## HfSe₁.₁₂₅S₁.₈₇₅ (space group P2₁/m, no. 11), random solid solution
HSE06 hybrid DFT results
bandgap to the lowest conduction state at the zone-edge wave vector (0.5, 0, 0): 1.72 eV
bandgap to the lowest conduction state at the zone-edge wave vector (0.5, 0, −0.5): 1.75 eV

## V₄FeRu₃ (space group Pmmm, no. 47)
r2SCAN meta-GGA results
density of electronic states at εF: 0.98 per eV per atom

## RuAl₃ (space group Pm3̄m, no. 221)
r2SCAN meta-GGA results
average volume per atom: 14.1 Å^3/atom

## AgBiOF₂ (space group Cmcm, no. 63)
r2SCAN meta-GGA results
ΔEf: -1.66 eV/atom

## NiAuTe (space group P4/nmm, no. 129)
DFT-LDA results
average volume per atom: 17.5 Å^3/atom

## Ca₂MgPt₃Ge₄ (space group P4̄m2, no. 115)
r2SCAN meta-GGA results
reflection dip wavelength λ_dip: 410 nm
reflectance at the local minimum of the reflection spectrum: 29 %

## Pd₄Au (space group Fmmm, no. 69)
WC results
DOS within ~0.4 eV of EF: 1.476 states/eV per atom

## Cs₂MgFe(CN)₆ (space group Fm3̄m, no. 225)
r2SCAN meta-GGA results
ε_inf: 2.85
lattice contribution to the static dielectric constant: 5.46
n: 1.69
birefringence magnitude: 0.000
below-gap reflectance: 0.066
clamped-ion polarisability: 25.5 Å³ per formula unit

## In2AlPAs2 (space group I-4m2), (100) surface, 8.3 Å film
GGA-PBEsol results
surface energy σ: 0.67 J/m^2

## ordered CaMg₁.₅Zn₀.₅ (space group R3̄m, no. 166)
r2SCAN meta-GGA results
electric field gradient Vzz at Ca: -0.64 ×10²¹ V/m²
Ca quadrupolar asymmetry parameter ηQ: 0.00
magnitude of CQ(Ca): 0.627 MHz
highest zero-field quadrupole resonance frequency of the Ca nuclei: 0.134 MHz
electric field gradient Vzz at Mg: -0.25 ×10²¹ V/m²
Mg quadrupolar asymmetry parameter ηQ: 0.41

## MnNi₆Zn (space group P4/mmm, no. 123)
GGA-PBEsol results
ρa(300 K): 6.8 μΩ·cm
resistivity parallel to c at 300 K: 6.5 μΩ·cm

## (111̄)-oriented AgGaTeSe surface (space group Cc, no. 9), top layer Ag, then Se, from the bulk band edges
r2SCAN+rVV10 results
valence band maximum below the vacuum level: 5.15 eV

## Mo₃Cr (space group Immm, no. 71), (001) plane strained biaxially by +2%, remaining dimensions unchanged
GGA-PBEsol results
lowest optical phonon frequency at Γ (imaginary shown as negative): 125.2 cm^-1

## cubic Si (110)/orthorhombic LaOS (201) heterojunction
r2SCAN+rVV10 with HSE06 band edges results
ΔEv (Si relative to LaOS): 0.178 eV
ΔEc (Si relative to LaOS): -1.22 eV

## LaPtAlSi2 (space group I4mm)
r2SCAN meta-GGA results
density of electronic states at εF: 0.34 per eV per atom

## Mn3Ni (space group P4/mmm)
r2SCAN meta-GGA results
ε2^inter(0.5 eV): 40
ε2^inter(0.75 eV): 32
ε2^inter(1 eV): 21
ε2^inter(1.25 eV): 14
ε2^inter(1.5 eV): 11
ε2^inter(2 eV): 13

## wurtzite ZnTe (space group P63mc)
HSE06 with spin-orbit coupling where it matters, averaged at 300 K, over all directions results
⟨mh*⟩ (HSE06): 0.49 m₀
experimental value: ZnTe (zincblende, F-43m): hole mass = 0.65 m_e (300 K)

## YNiSi₃ (space group Cmmm, no. 65)
BLYP results
average volume per atom: 17.2 Å^3/atom
experimental value: YNiSi3 (Amm2): volume = 16.59 Å³/atom (diffraction)

## Ru₆CuP₄ (space group P6̄m2, no. 187)
r2SCAN meta-GGA results
reflectance at 450 nm: 49 %
reflectance at 550 nm: 53 %
reflectance at 633 nm: 56 %
reflectance at 650 nm: 55 %

## NaH4WNS4 (space group I-4)
rVV10 results
ΔEf: -0.61 eV/atom

## B₄PAsSb₂ (space group Pmm2, no. 25)
rSCAN results
average volume per atom: 15.3 Å^3/atom

## (101)-oriented tetragonal HfO₂ surface, top layer O, then O and 2 Hf, from the bulk band edges
r2SCAN meta-GGA results
surface EA: 2.27 eV
experimental value: HfO2 (phase not stated): surface electron affinity = 2.5 eV

## I4/mcm Ba3SiO5(001) on Pca21 ZrO2(100)
r2SCAN+rVV10 with HSE06 band edges results
ΔEv (Ba₃SiO₅ relative to ZrO₂): 1.82 eV
ΔEc (Ba₃SiO₅ relative to ZrO₂): 1.26 eV

## Zr3MnRh2 (space group P4/mmm)
r2SCAN meta-GGA results
incompressibility: 131 GPa

## CeEr₃S₆ (space group P2₁/m, no. 11), T = 600 K
r2SCAN meta-GGA results
frequency at 50% cumulative lattice thermal conductivity: 42 cm^-1
frequency at 90% cumulative lattice thermal conductivity: 102 cm^-1

## (010)-oriented Cd₃O₂Se surface (space group Cmcm, no. 63)
r2SCAN+rVV10 results
surface energy σ: 0.38 J/m^2

## SrCu₄Si (space group Cmmm, no. 65)
r2SCAN meta-GGA results
calculated density: 6.52 g cm⁻³
energy relative to competing phases: 47 meV per atom
atomisation energy per atom: 3.84 eV/atom
total DOS at the Fermi energy: 0.42 per eV per atom

## CaIrZn₃ (space group Cmcm, no. 63)
r2SCAN meta-GGA results
CIELAB lightness: 77
a* (CIELAB colour): 1
b* value: 1
CIELAB chroma C*: 1

## RbLiGa₂H₈ (space group R3̄, no. 148)
r2SCAN meta-GGA results
Ga–H nearest-neighbor distance: 1.58 Å
Li–H nearest-neighbor distance: 2.03 Å
Rb–H nearest-neighbor distance: 2.93 Å

## La6MoO12 (space group R-3)
r2SCAN meta-GGA results
hole Fröhlich polaron binding energy: 449 meV
electron Fröhlich polaron binding energy: 648 meV

## zinc-blende AlAs (space group F4̄3m, no. 216), under +2.4% shear between [001] and [110]
GFN1-xTB (tight binding) results
energy relative to the unstrained structure: 1.470 meV per atom
shear stress τ: 0.909 GPa

## PON (space group I212121), electrons
HSE06 + spin-orbit coupling results
peak thermoelectric power factor per relaxation time at 300 K: 9.3 ×10¹⁰ W/(m K² s)
peak thermoelectric power factor per relaxation time at 600 K: 27 ×10¹⁰ W/(m K² s)
peak thermoelectric power factor per relaxation time at 900 K: 47 ×10¹⁰ W/(m K² s)